DFT results

[r2SCAN+rVV10] melt-quenched amorphous HfScON (33.6 at.% Hf, 3.3 at.% Sc, 44.8 at.% O and 18.3 at.% N) (remark: a learned potential made the glass): specific heat capacity in the harmonic approximation at 100 K = 0.113 kJ/(kg K), specific heat capacity in the harmonic approximation at 150 K = 0.167 kJ/(kg K), specific heat capacity in the harmonic approximation at 200 K = 0.209 kJ/(kg K), specific heat capacity in the harmonic approximation at 250 K = 0.241 kJ/(kg K), specific heat capacity in the harmonic approximation at 300 K = 0.265 kJ/(kg K), specific heat capacity in the harmonic approximation at 400 K = 0.295 kJ/(kg K)
[DFT-r2SCAN] Ba₇H₁₂F₂ in P6̄: energy above the hull (EAH) = 55 meV per atom, cohesive energy (E_coh) = 3.19 eV atom⁻¹, ρ = 4.39 g/cm^3
[DFT-r2SCAN] CuAu-I-type MnIr, dilute limit of Bi doping (remark: it replaces Ir; with a chemical potential of -0.66 eV for the replaced atom): solution enthalpy referenced to the pure solute element = 1.55 eV
[GAM] CrMnCu₆ in P4/mmm (remark: not the ground state): net magnetization = 1.07 Bohr magnetons per atom
[DFT-r2SCAN] BaAg₄Ga₂ in Cmmm: stiffness matrix element C11 = 108 GPa, stiffness matrix element C12 = 49.5 GPa, stiffness matrix element C13 = 24.0 GPa, stiffness matrix element C22 = 82.3 GPa, stiffness matrix element C23 = 53.5 GPa, stiffness matrix element C33 = 107 GPa
[DFT-HSE06] CsNaPtBi₂ in Cmcm: calculated VBM–CBM gap = 0.71 eV
[DFT-r2SCAN] La₂Bi₄O₉ in P3̄c1: electron effective mass m* = 0.96 m_0
[DFT-r2SCAN] Hf₆C₅O in C2/m: modulus of rigidity (G) = 191 GPa, Young's modulus of elasticity = 454 GPa, transverse contraction ratio = 0.19, ρ = 12.8 g/cm^3, incompressibility K = 242 GPa, universal elastic anisotropy index = 0.01
[DFT-r2SCAN] AgNO₃ in R3c: N–O nearest-neighbor distance = 1.26 Å, Ag–O nearest-neighbor distance = 2.41 Å
[r2SCAN+rVV10] pilsenite (Bi₄Te₃) (remark: may be too low, without LO-TO splitting): phonon cut-off frequency ν_max = 139 cm-1
[DFT-r2SCAN] HfTiZn4 in F-43m: saturation magnetisation μ_0M_s = 0.31 T, electron spin polarisation at εF = 15 %
[DFT-r2SCAN] L12 CoNi3 in Pm-3m: incompressibility = 213 GPa
[DFT-r2SCAN] RbBe2InF8 in C2/m: number of electrons in occupied 2p states per F atom = 5.6, centroid of the occupied F 2p PDOS (E_VBM = 0) = -1.89 eV
[DFT-r2SCAN] Ba₂Sr₃Ga₅Sn in P6̄m2: partial DOS of Ba 5d states at EF per eV and Ba atom = 0.14, partial DOS of Sr 4d states at EF per eV and Sr atom = 0.17, partial DOS of Ga 4s states at EF per eV and Ga atom = 0.017, partial DOS of Ga 4p states at EF per eV and Ga atom = 0.20, partial DOS of Sn 5s states at EF per eV and Sn atom = 0.004, partial DOS of Sn 5p states at EF per eV and Sn atom = 0.24
[DFT-HSE06] BaCaZn in P4/mmm: mean density of states in a window of roughly ±0.2 eV centred on EF = 0.720 states/eV per atom
[DFT-r2SCAN] LaRuB₄ in Pbam: number of electrons in occupied 5d states per La atom = 2.0, band center ε_5d − EF of occupied La states = -4.10 eV, number of electrons in occupied 4f states per La atom = 0.2, band center ε_4f − EF of occupied La states = -2.40 eV, number of electrons in occupied 4d states per Ru atom = 7.0, band center ε_4d − EF of occupied Ru states = -2.94 eV
[DFT-r2SCAN] Ir2SiGeP2 in Pm, 2 + 2 superlattice: shear modulus (VRH average) = 133.9 GPa, modulus of elasticity (Hill average) = 326.5 GPa, polycrystalline Poisson's ratio ν (Hill average) = 0.220, longitudinal wave speed cL in a polycrystal = 6.189 km/s, polycrystalline shear wave velocity = 3.710 km/s, θD^el = 489.4 K
[r2SCAN+U] sarcopside-type Fe₃(PO₄)₂, calculated at 300 K: lattice thermal conductivity along the a axis = 4.6 W m-1 K-1, LTC along the b-axis = 5.1 W m-1 K-1, lattice thermal conductivity along the c axis = 4.0 W m-1 K-1
[DFT-r2SCAN] VMnFeSi in F-43m: incompressibility = 279 GPa
[r2SCAN+U] Mn3O5F in Pmn21: net magnetization = 1.11 Bohr magnetons per atom
[DFT-r2SCAN] NiPt₂Ge₄ in R3̄m: stiffness matrix element C11 = 185 GPa, stiffness matrix element C12 = 125 GPa, stiffness matrix element C13 = 95.7 GPa, stiffness matrix element C33 = 269 GPa, stiffness matrix element C44 = 41.0 GPa, stiffness matrix element C14 = 5.6 GPa
[DFT-r2SCAN] Ti₂VCN₂ in Immm: maximum local magnetic moment = 1.19 Bohr magnetons, saturation magnetisation μ_0M_s = 0.00 T, Fermi-level spin polarization magnitude = 0.00 %, energy change from FM to the most stable non-FM ordering = -155 meV per magnetic atom
[DFT-r2SCAN] PtAg4 in R-3m: DOS at EF = 0.31 per eV per atom
[DFT-PBEsol] Cd₂Ni₃Si in R3̄m, same cell size and shape as Mg₂Ni₃Si: lowest zone-center optical phonon frequency (negative if imaginary) = 118.7 cm-1
[r2SCAN+rVV10] Lu(OH)₂Cl in P2₁/m: volume per atom = 11.2 Å3/atom; vs expt.: volume 11.46 Å³/atom (140 K, diffraction)
[DFT-r2SCAN] Y₄NiAu₃ in Pmm2: Vzz at the Ni nucleus = -2.90 ×10²¹ V/m², asymmetry parameter of the electric field gradient at Ni = 0.40, size of the Ni NMR quadrupolar coupling CQ = 11.4 MHz, highest Ni NQR frequency = 5.83 MHz
[r2SCAN+rVV10 shifted to the HSE06 gap] K₂UNpS₆ in P2₁/c: calculated absorption onset relative to the band gap = 0.11 eV, E_onset (direct absorption, α = 10/μm) = 1.76 eV, direct-transition absorption coefficient α(589 nm) = 30 per μm, ideal solar cell efficiency for a 0.5 μm thick absorber with direct absorption only = 29.0 %
[DFT-r2SCAN] LaAuZn in P6̄m2: volume per atom = 23.4 Å3/atom
[r2SCAN+rVV10 with HSE06 band edges] hexagonal Hf(101̄1)/tetragonal Cu₂ZnSnSe₄(100) contact (remark: this method failed a lab check: a barrier's change between two metals on one substrate): n-SBH = 0.04 eV, p-SBH = 0.73 eV
[DFT-r2SCAN] Ti₂V₂Pd in I4/mmm: size of the V NMR quadrupolar coupling CQ = 4.60 MHz, highest V NQR frequency = 0.986 MHz, Vzz at the Pd nucleus = -8.70 ×10²¹ V/m², asymmetry parameter of the electric field gradient at Pd = 0.00, size of the Pd NMR quadrupolar coupling CQ = 139 MHz, highest Pd NQR frequency = 41.7 MHz
[WC] WMoSn in I4/mmm, +1% biaxial strain in the (001) plane: calculated VBM–CBM gap = 0.00 eV
[rVV10] MoTlOCl₄ in C2, 2D sheet, 2-layer stack: cleaving energy = 0.31 J m⁻²